Crystal  Symmetry  System  experimental value  Functional  Remark  Result
(110) Ba1 Ir1 Si1 surface  P213  -  -  r2SCAN  -  adsorption energy of intact N2 (r²SCAN) -0.50 eV
α-LaB3O6  -  -  volume = 10.60 Å³/atom (diffraction)  HSE06  -  average volume per atom 10.6 Å3/atom
Co6 Ge1 Y12  Im-3  -  -  r2SCAN  -  theoretical electronic band gap 0.00 eV
Co1 Ni1 W1  Imm2  -  -  r2SCAN  -  mean Bader charge on tungsten atoms 0.63 e; mean Bader charge on cobalt atoms -0.24 e; mean Bader charge on nickel atoms -0.40 e
BaSiO3  P212121  S substituting for O (site 2 of 3), 1 in 24  -  PBEsol  -  energy of substitution 2.94 eV
Co1 H5 K2  P4/mmm  -  -  r2SCAN  -  distance to the convex hull 52 meV/atom; cohesive energy per atom 2.48 eV per atom; mass per unit volume 2.10 g/cm3
Cu2 Mg1 Se4 Ti1  I-42m  conduction electrons  -  r2SCAN+SOC  The undoped crystal's own electrons and holes change the coefficient by 10 μV/K or more up to 10¹⁹ per cm³ at 900 K, and the second set's often at heavier doping and lower temperature too. Those values hang on the gap, and on giving electrons and holes the same relaxation time. r2SCAN usually makes a gap too narrow. HSE06 gives these bands a gap of 1.71 eV  thermoelectric power at 600 K and a carrier density of 1e+18 cm⁻³ -645 μV/K; thermoelectric power at 600 K and a carrier density of 1e+19 cm⁻³ -453 μV/K; thermoelectric power at 600 K and a carrier density of 1e+20 cm⁻³ -265 μV/K; thermoelectric power at 600 K and a carrier density of 1e+21 cm⁻³ -114 μV/K
AgAlP2S6  C2  -  -  r2SCAN  -  interlayer sliding barrier 0.65 meV Å⁻²; energy barrier for interlayer sliding at the more resistant gap if two exist 0.65 meV Å⁻²
(001) O3 Pb2 surface  Pnma  8.8-Å-thick slab  -  WC  doubtful: it includes the strain energy of another functional's geometry  γ_surf 0.84 J/m²
inverse spinel CuGa2O4  Imma  -  -  r2SCAN  -  copper electric field gradient (V_zz) -17.5 ×10²¹ V/m²; electric field gradient asymmetry η at the copper nucleus 0.04; magnitude of C_Q(Cu) 92.9 MHz; highest Cu NQR frequency 46.4 MHz
Na2LiAu3C6  R32  -  -  PBEsol  -  bulk modulus K 39 GPa
Al2 Ga1 Ti1  P4/mmm  -  -  r2SCAN  -  mass per unit volume 4.66 g/cm3; energy relative to the most stable decomposition products 48 meV/atom; cohesive energy per atom 4.07 eV per atom; density of states at the Fermi level 0.56 per eV per atom